Simulation summary

* tetragonal TiPd₃Zn₂ (P4/mmm, No. 123): PBEsol average volume per atom 14.1 Å³/atom
* cotunnite-type SrH₂: r²SCAN+rVV10 average volume per atom 14.6 Å³/atom [experimental value: volume 14.93 Å³/atom (293 K, diffraction)]
* trigonal NaLiHgF₆ (P312, No. 149): r2SCAN average volume per atom 13.2 Å³/atom
* tetragonal La₅Pt₂Sn (I4/mcm, No. 140): r2SCAN average volume per atom 30.0 Å³/atom
* trigonal Mo₂Si (P3̄1m, No. 162): TM average volume per atom 17.4 Å³/atom
* Ir3PtNi2 (P3m1): PBEsol average volume per atom 13.3 Å³/atom
* brannerite-type MgV₂O₆: revPBE (remark: it relaxed far from the starting structure) average volume per atom 17.9 Å³/atom [experimental value: volume 11.28 Å³/atom (diffraction)]
* orthorhombic CaMnSnO₄ (Pmc2₁, No. 26): r²SCAN+U average volume per atom 12.0 Å³/atom
* tetragonal ZrIr₂Pt (P4/mmm, No. 123): OFR2 average volume per atom 15.5 Å³/atom
* orthorhombic NiPdAuZn (Pmmm, No. 47): r2SCAN average volume per atom 14.0 Å³/atom
* trigonal BaMg₅P₄ (P3̄m1, No. 164): PBEsol average volume per atom 21.8 Å³/atom
* triclinic NaPuAs₂O₇ (P1, No. 1): r2SCAN average volume per atom 15.5 Å³/atom
* Zr2N2Te (Immm), +3% biaxial strain in the (001) plane: r2SCAN average volume per atom 20.4 Å³/atom
* triclinic ordered InTe₀.₅Se₀.₅ (P1, No. 1): PET-OMAD-S+D3(BJ) (machine-learned potential) (remark: doubtful: it relaxed to a cell whose proportions differ from the given one's by over 8%) average volume per atom 26.2 Å³/atom
* orthorhombic YRu₂GeC (Cmcm, No. 63): r2SCAN average volume per atom 15.6 Å³/atom
* tetragonal ScSnTe (P4/nmm, No. 129), (001)-plane biaxial strain: +1%: LDA average volume per atom 23.7 Å³/atom
* VTa2NiSi4 (Pmm2), at 3 GPa: HSE12s average volume per atom 13.7 Å³/atom
* C8H12Cl2N4Zn (P-1): r²SCAN+rVV10 average volume per atom 10.2 Å³/atom
* orthorhombic FrCuO (Cmcm, No. 63): PET-MAD-S 1.6 (machine-learned potential) average volume per atom 27.7 Å³/atom
* trigonal Hf₆C₂O (P3̄1m, No. 162): PBEsol average volume per atom 15.5 Å³/atom
* orthorhombic IrAl₃ (Cmcm, No. 63): r2SCAN average volume per atom 14.9 Å³/atom
* monoclinic La₃Tl₃Se₂STe₃ (Cm, No. 8): sX-LDA average volume per atom 33.0 Å³/atom
* SrCaSnPbTe4 (P2/m): PBEsol average volume per atom 33.3 Å³/atom
* La2Ti4O11 (P321): r2SCAN average volume per atom 11.7 Å³/atom
* monoclinic CsK₅At₆ (C2/m, No. 12): r²SCAN+rVV10 average volume per atom 48.6 Å³/atom
* monoclinic In₅AlP₄Sb₂ (Pm, No. 6): r2SCAN average volume per atom 27.8 Å³/atom
* tetragonal CaSi₂: r2SCAN average volume per atom 20.4 Å³/atom [experimental value: CaSi2 (P-3m1): volume 22.25 Å³/atom (diffraction)]
* orthorhombic ordered Hf₁.₅Ti₀.₅Pt₃ (Amm2, No. 38), (001)-plane biaxial strain: -0.5%: PBEsol average volume per atom 16.7 Å³/atom
* zinc blende CdSe (F4̄3m, No. 216), -1% uniaxial strain parallel to [110]: PBEsol average volume per atom 28.2 Å³/atom [experimental value: unstrained CdSe (P63mc): volume 28.05 Å³/atom (diffraction)]
* triclinic Li₄V₅O₁₀ (P1, No. 1): r²SCAN+U average volume per atom 9.4 Å³/atom
* LaCrO4 (P21/c): r²SCAN+U average volume per atom 13.7 Å³/atom
* MoAl2 (P6222): r2SCAN average volume per atom 15.2 Å³/atom